Calculated properties

- C15 ErPt2: revPBE+D3 unit-cell parameter a 7.546 Å; vs experimental value: a = 7.575 Å (diffraction)
- Y2Mo3Ge4 [Pnma]: r2SCAN 11 component of the elastic stiffness tensor in Voigt notation 265 GPa, 12 component of the elastic stiffness tensor in Voigt notation 81.3 GPa, 13 component of the elastic stiffness tensor in Voigt notation 90.3 GPa, 22 component of the elastic stiffness tensor in Voigt notation 280 GPa, 23 component of the elastic stiffness tensor in Voigt notation 95.6 GPa, 33 component of the elastic stiffness tensor in Voigt notation 251 GPa
- Ba3RhO5 [P4/mbm]: r²SCAN shifted to the HSE06 gap calculated absorption onset relative to the band gap 0.03 eV, threshold energy for direct absorption of 10 per micrometer 1.45 eV, direct absorption coefficient at 589 nm 16 per μm, ideal solar conversion efficiency of a 0.5 micron thick PV cell without phonon-assisted absorption 32.1 %
- Mg6Zn3HgS2Te8 [Cm]: PBEsol volume 29.7 Å^3/atom
- C3H10NI [P21/m]: r²SCAN+rVV10 electron effective mass along the b axis 0.69 mₑ, effective electron mass m*_e (∥ [101]) 0.89 mₑ, m_e* (14° from [10−1]) 4.8 mₑ
- CaHg2CdF8 [I-4m2]: r2SCAN average atomic basin volume of calcium from Bader analysis 11.4 Å^3, average atomic basin volume of mercury from Bader analysis 17.1 Å^3, average atomic basin volume of cadmium from Bader analysis 13.9 Å^3, average atomic basin volume of fluorine from Bader analysis 13.2 Å^3
- C6H6NO6PZn [P21/m]: HSE06 calculated energy band gap of an isolated layer 4.05 eV
- CdGa4As4S [R3m], holes: r²SCAN + SOC (remark: The undoped crystal's own electrons and holes change the coefficient by 10 μV/K or more up to 10¹⁸ per cm³ at 900 K, and the second set's often at heavier doping and lower temperature too. Those values hang on the gap, and on giving electrons and holes the same relaxation time. r2SCAN usually makes a gap too narrow. HSE06 gives these bands a gap of 1.17 eV) maximum PF/τ at 300 K with a Seebeck coefficient of at least 100 μV/K in magnitude 2.2 ×10¹⁰ W/(m K² s), maximum PF/τ at 600 K with a Seebeck coefficient of at least 100 μV/K in magnitude 9.5 ×10¹⁰ W/(m K² s)
- Ti0.05Zr0.95O2 [P21/c], random solid solution: r2SCAN volume 11.7 Å^3/atom
- beta-lithium phosphate, T = 300 K: r2SCAN 50% thermal conductivity accumulation frequency at 100 nm grain size 118 cm⁻¹, 90% thermal conductivity accumulation frequency at 100 nm grain size 225 cm⁻¹
- Ac2CoMnO6 [Fm-3m]: r²SCAN+U m(Co) 2.50 μB, m(Mn) 2.78 μB
- La2C2Cl(1 0 1) surface [C2/c], La-terminated, with C2Cl beneath: r2SCAN change in distance of the outermost La atoms from the slab midplane on relaxation -0.19 Å
- InCrSe3 [P21/m]: r²SCAN+rVV10 Neel temperature 100 K, mean-field estimate of the ordering temperature 216 K, θ_CW 90 K, width of the magnon spectrum 64 meV, maximum spin-wave velocity 10 km/s
- a-Zn0.41In0.38Sn0.21O1.4: r²SCAN+rVV10 (remark: a learned potential made the glass) density 6.50 g cm⁻³
- HfV5Ga6 [Cmmm]: r2SCAN shortest V–V distance 2.57 Å, minimum vanadium–gallium bond distance d_min 2.68 Å, minimum hafnium–gallium bond distance d_min 2.80 Å
- Mg2PbZn2Te5 [I-4m2], on the lattice of Mg2CdZn2Te5: revTPSS calculated min. direct gap 1.636 eV
- scheelite-type barium tungstate [I41/a]: r²SCAN with HSE06 band edges (remark: only lower bounds) p-type doping limit above the VBM 1.34 eV, n-type pinning energy below the conduction band minimum 0.79 eV
- Mg(NO3)2 [P-3m1]: r²SCAN+rVV10 shifted to the HSE06 gap n_⊥c (λ = 589 nm) 1.74, c-axis refractive index at 589 nm 1.37
- MoCrAs3 [C2/m]: r2SCAN ρλ product along the least favorable axis 53.9 ×10⁻¹⁶ Ω m²
- Ta3W3B4 [Amm2]: r2SCAN K_0 317 GPa
- PbCd4Te4Se [Imm2]: DD-r²SCANH calculated electronic band gap 2.08 eV
- Y2BeO4 [Fddd]: r2SCAN heat of formation -3.47 eV per atom
- Ba2CrTaO6 [Fm-3m]: r²SCAN+U θ_CW -112 K
- BaLaON [Pca21]: HSE06 calculated electronic band gap 2.11 eV
- In6P2AsSb3 [Pm], neutral Sb_In defect (site 6 of 6), 24-atom simulation cell, with respect to the elemental phases: PBEsol E_f 1.30 eV
- I-42d AgInS2(110) with a P63/mmc CuAlO2(10-10) overlayer: r²SCAN+rVV10 work of separation (WoS) 0.54 J m⁻², d_min (film–substrate) 2.27 Å, interfacial dipole shift -0.44 eV
- silver molybdate [Fd-3m]: vdW-DF2 (remark: without LO-TO splitting) highest optical phonon frequency at Γ 799 cm⁻¹; vs experimental value: highest zone-centre phonon = 872 cm⁻¹ (powder, 295 K, micro-Raman)
- SrCa3Zn4 [P4/mmm]: r2SCAN imaginary dielectric function ε_2 (interband only) at 3 eV 5.0, imaginary dielectric function ε_2 (interband only) at 5 eV 4.0
- Cs2NpBr5Cl [I4mm]: r²SCAN+rVV10 m_e* 12.00 mₑ
- BaAg2SiTe2Se2 [C2]: r²SCAN+rVV10 m_e* 0.42 mₑ
- Tl2CuCoF6 [I4/mmm]: r²SCAN+U net spin moment 0.20 μ_B/atom
- Ho5Au2Bi [I4/mcm]: r2SCAN occupation n_5d per Ho atom 2.1, mean energy of the filled holmium 5d states measured from the Fermi level -1.90 eV, occupation n_5d per Au atom 9.5, mean energy of the filled gold 5d states measured from the Fermi level -5.23 eV, occupation n_6s per Bi atom 1.6, mean energy of the filled bismuth 6s states measured from the Fermi level -11.36 eV